Calculated properties

We ran r2SCAN+rVV10 on B2O3 in C2 and found that its lowest optical vibration at Γ is 75 cm⁻¹ and its highest vibration at Γ, with the longitudinal shift is 1579 cm⁻¹.
We ran PBEsol on orthorhombic HgZnSeTe in Pmm2 and found that its lattice constant a is 4.274 Å, its lattice constant b is 4.327 Å, its lattice constant c is 6.115 Å, its density is 6.940 g/cm³ and its mean distance to the nearest neighbour is 2.569 Å.
We ran r2SCAN on orthorhombic TaBO4 in Pmn21 and found that its density is 5.53 g/cm³, its energy above competing phases is 113 meV/atom and its cohesive energy is 7.07 eV/atom. Experiment gives TaBO4 (behierite, I41/amd) a density of 7.86 g/cm³.
When a two-dimensional structure of Bi2InSbTe6 is calculated with r2SCAN, the calculated band gap is 0.52 eV.
When cubic FePd3H in Pm-3m is calculated with r2SCAN, the volume is 12.1 Å³ per atom.
When a substitutional In impurity at the Ti site (In(Ti)) in rhombohedral Mg2TiGeO6 in R3 (1 in 4) is calculated with r2SCAN (remark: doubtful: it includes the strain energy of another functional's geometry), the substitution energy is 7.17 eV.
We ran r2SCAN+U on orthorhombic Cs3Ni2F10 in Pmmm and found that its calculated band gap is 0.00 eV.
When orthorhombic Ca3GeBr2 in Immm is calculated with HSE06, the calculated least direct gap is 0.77 eV.
We ran PET-OMAD-S (machine-learned potential) on tetragonal BaO2 and found that its elastic constant C44 is 28.65 GPa, its Poisson's ratio (Hill average) is 0.281, its longitudinal speed of sound in a polycrystal is 4.712 km/s, its transverse speed of sound in a polycrystal is 2.599 km/s and its elastic Debye temperature is 340.8 K.
We ran HSEsol on tetragonal SrTiO3 in P4mm and found that its calculated band gap is 3.20 eV. Experiment gives SrTiO3 (Pm-3m) a band gap of 3.2 eV (bulk).
When tetragonal VMo4Si10 in I4/mmm (at 2.5 GPa) is calculated with PBEsol, the lattice constant a is 3.160 Å, the lattice constant c is 38.93 Å, the density is 6.115 g/cm³, the mean distance to the nearest neighbour is 2.556 Å, the shortest distance from V to its first shell of neighbours is 2.542 Å and the longest distance from V to its first shell of neighbours is 2.552 Å.
We ran PBE+D3(BJ) on orthorhombic SiS2 (+2.4% biaxial strain in the (100) plane) and found that its bulk modulus is 15 GPa.
When orthorhombic Ca3Rh2Ge3 in Cmcm is calculated with PBEsol, the density is 5.58 g/cm³ and the states at Fermi level is 0.47 per eV per atom.
When zinc-blende BP in F-43m (at 3 GPa) is calculated with PBE, the hole mass (harmonic mean over directions) is 0.282 m_e.
We ran HSE06 on (NO)(BrF4) in I4cm and found that its calculated band gap is 3.28 eV.
We ran r2SCAN on monoclinic Mg2ZnAsP in P2/m and found that its formation energy is -0.61 eV per atom.
When orthorhombic CuGaSe2 in Pmn21 (+2% biaxial strain in the (100) plane) is calculated with LDA, the longest distance from Ga to its first shell of neighbours is 2.497 Å and the strain normal to the (100) plane is -1.707 %.
When tetra-auricupride (AuCu) is calculated with EAM (force field), the volume is 14.4 Å³ per atom. In experiments on AuCu (P4/mmm), the volume is 14.39 Å³/atom (diffraction).
We ran r2SCAN+rVV10 on tetragonal BaRu2Sb2 in I4/mmm and found that its volume is 24.1 Å³ per atom.
When alpha-quartz GeO2 in P3221 is calculated with PBEsol, the volume is 13.7 Å³ per atom. Experimentally, GeO2 (P3221) has a volume of 13.54 Å³/atom (298 K, diffraction).
When monoclinic InTa(PO4)2 in C2/c is calculated with r2SCAN, the magnetic moment is 0.00 μB per atom.
We ran isotropic Eliashberg theory in PBEsol on hexagonal BaSn3 in P63/mmc and found that its superconducting temperature by isotropic Eliashberg theory is 1.5 K.
We ran PBEsol on beta1-Cu3Al in Fm-3m (at 20 GPa) and found that its volume is 10.8 Å³ per atom.
We ran r2SCAN on CrCm6O12 in R-3 and found that its density is 10.73 g/cm³, its energy above competing phases is 61 meV/atom, its cohesive energy is 6.32 eV/atom and its states at Fermi level is 0.57 per eV per atom.